Calculated properties

Mg2TaIn in P4/mmm by PET-OMat-S (machine-learned potential) => G_VRH 57.45 GPa, E_VRH 137.7 GPa, C11 136.0 GPa, C12 60.07 GPa, C13 39.98 GPa, C33 133.9 GPa
Co2FeSi in Fm-3m by r2SCAN => net magnetic moment μ 1.50 μB per atom; vs measured: saturation moment per atom 1.49 μB
Ti2Mo2C3 in R-3m by mBEEF => electronic density of states near the Fermi level (within about 0.4 eV) 0.319 states/eV per atom
BaTiPt in P4/nmm by r2SCAN => Drude plasma energy ħΩ_p 3.20 eV, RMS Fermi velocity 2.92 ×10⁵ m/s, product of resistivity and mean free path 14.9 ×10⁻¹⁶ Ω m², minimum plasma frequency 2.51 eV, maximum plasma frequency 3.50 eV, resistivity–mean free path product along the best axis 12.7 ×10⁻¹⁶ Ω m²
Sn2P2Se6 in P21/c, N replacing Se, 4e site (0.29, 0.7, 0.96) by r²SCAN+rVV10 with HSE06 band edges (remark: further charges may be stable) => unpaired-spin count for q = 0 1, unpaired-spin count for q = -1 0.00
Ca4Ag3In in Pmm2 by r2SCAN => shortest Ag–Ag bond length 2.88 angstrom, NN Ag–In separation 2.91 angstrom, NN Ca–Ag separation 3.13 angstrom
amorphous Ni54Ta40P6 by r2SCAN (remark: a learned potential made the glass; some cells are partly ordered; this method failed its lab check) => total thermal conductivity at room temperature 4.85 W/(m K), κel(300 K) 4.32 W/(m K), κL(300 K) 0.53 W/(m K)
Ta3Ru in Fm-3m, Fe substituting for Ru, 1 in 8 by PBEsol => electronic density of states near the Fermi level (within about 0.4 eV) 0.661 states/eV per atom
Ga2Bi2S5 in P-3m1, keeping the Ga2Bi2Se5 lattice by LAK => calculated VBM–CBM gap 0.00 eV
BaMg2Sb2 in P-3m1 by r²SCAN+U => ρ_calc 4.38 g cm⁻³, formation energy with respect to competing phases -112 meV per atom; vs measured: density 4.47 g/cm³ (Al2CaSi2 type, X-ray density)
MgO in P42/mnm by r2SCAN => ρ_calc 2.71 g cm⁻³, cohesive energy (E_coh) 5.11 eV per atom; vs measured: MgO (Fm-3m): cohesive energy 5.2 eV per atom (with the zero-point energy taken out); MgO (magnesia, Fm-3m): density 3.58 g/cm³
YZnSn2 in P4/nmm by r2SCAN => unscreened Drude plasma frequency ħω_p 5.24 eV, lowest unscreened intraband plasma energy over electric-field directions 3.93 eV, position of the lowest plasmon resonance 13.99 eV, percentage of solar radiation absorbed by an opaque slab 39 %, visible light transmittance of a 10 nm film 17 %, hyperbolic bandwidth 0.00 eV
Y2Ni4ZnSi3 in P-4m2 by r2SCAN => Y-4d N(EF) per eV per Y atom 0.68, Ni-3d N(EF) per eV per Ni atom 0.56, Zn-3d N(EF) per eV per Zn atom 0.017, Si-3p N(EF) per eV per Si atom 0.37
CdBeO2 in Pna21, for T = 600 K by r2SCAN => frequency at 50% cumulative lattice thermal conductivity 63 cm^-1, frequency at 90% cumulative lattice thermal conductivity 392 cm^-1
Fm-3m TaN(100) on I4/m Ba2CaWO6(110) by r²SCAN+rVV10 (remark: this method failed a lab check: work of separation) => work of separation per unit area 1.79 J/m²
SrZr4(PO4)6 in R-3, Nb replacing Zr, 6c position, (x, y, z) = (0, 0, 0.36) by r²SCAN with HSE06 band edges => unpaired-spin count for q = +1 0.00, unpaired-spin count for q = 0 1, unpaired-spin count for q = -1 2, unpaired-spin count for q = -2 3
EuPd2P2 in I4/mmm by r2SCAN => stiffness coefficient c11 185 GPa, stiffness coefficient c12 64.2 GPa, stiffness coefficient c13 98.7 GPa, stiffness coefficient c33 207 GPa, stiffness coefficient c44 66.5 GPa, stiffness coefficient c66 39.1 GPa
SrAuP in P-6m2 by HSE06 (remark: doubtful: it includes the strain energy of another functional's geometry) => enthalpy of formation -0.95 eV per atom
Ba2Pt3AuZn4 in P-4m2 by r2SCAN => electronic DOS at the Fermi energy 0.32 per eV per atom
BaBiAs in P21/m by r²SCAN+rVV10 => bulk modulus B 35 GPa
Mn4GaSb in P-6m2 by r2SCAN => largest atom-resolved magnetic moment 3.76 μB, magnetization 0.00 T, absolute spin polarisation at the Fermi level 0.00 %, energy change from FM to the most stable non-FM ordering -63 meV per magnetic atom
KFe3 in R-3m by PBEsol+DMFT at 600 K with a fixed double counting => magnetic-ion share of the DMFT DOS at the gap edge where that share is smaller (0 if gapless or if a wide band sets the gap) 0.00 %, site-averaged persistent magnetic moment μ_Fe in DMFT 2.20 μB
HfMn2Ga4 in I4/mmm by r2SCAN => total DOS at the Fermi energy calculated with SOC 0.37 per eV per atom
ScIn3Ga4N8 in Pm, O replacing N (site 8 of 8), site fraction 1/16 by LDA (remark: doubtful: it includes the strain energy of another functional's geometry) => substitution energy E_sub -1.34 eV